[r2SCAN meta-GGA] Sc3AuBe3Si2 (P-62m, no. 189): volume = 15.1 Å³ per atom
[DFT (PBE)] O3-NaRhO2, (11-20) biaxial strain, ε = +3%: volume = 11.7 Å³ per atom [measured: unstrained NaRhO2 (R-3m): volume = 10.75 Å³/atom (diffraction)]
[r2SCAN meta-GGA] L12 ScGa3 (Pm-3m, no. 221), (111) biaxial strain, ε = -1.5%: volume = 16.6 Å³ per atom [measured: unstrained ScGa3 (Pm-3m): volume = 17.17 Å³/atom (diffraction)]
[r2SCAN+rVV10] Na6MgSe4 (P6_3mc, no. 186): volume = 24.7 Å³ per atom
[r2SCAN meta-GGA] LiAg3Te2 (Pc, no. 7): volume = 22.6 Å³ per atom
[r2SCAN+rVV10] CsCdScSe3 (Cmcm, no. 63): volume = 29.2 Å³ per atom
[PET-OMat-S (machine-learned potential)] Bi3SbS2Te4 (Cm) (remark: doubtful: it relaxed to a cell whose proportions differ from the given one's by over 8%): volume = 35.0 Å³ per atom
[r2SCAN meta-GGA] LiSrBr3 (P6_3/mmc, no. 194): volume = 32.3 Å³ per atom
[GFN1-xTB (tight binding)] B2NP (P-4m2, no. 115), uniaxial [001] strain of +1%: volume = 8.9 Å³ per atom
[r2SCAN meta-GGA] BaBeSn2S6 (P1, no. 1): volume = 24.7 Å³ per atom
[r2SCAN meta-GGA] YbZnSi (P6_3/mmc, no. 194): volume = 19.5 Å³ per atom
[r2SCAN meta-GGA] CsNaCo4As4 (P4/mmm, no. 123): volume = 19.1 Å³ per atom
[vdW-DF-cx] NH4AgCl4 (P-4, no. 81): volume = 18.7 Å³ per atom
[EAM (force field)] NiPt3Al4 (Im-3m, no. 229): volume = 14.5 Å³ per atom
[r2SCAN meta-GGA] NaLi2NbO4 (Pc), no spin: volume = 12.6 Å³ per atom
[DFT-LDA] Zr2TaC2N (P-3m1): volume = 11.6 Å³ per atom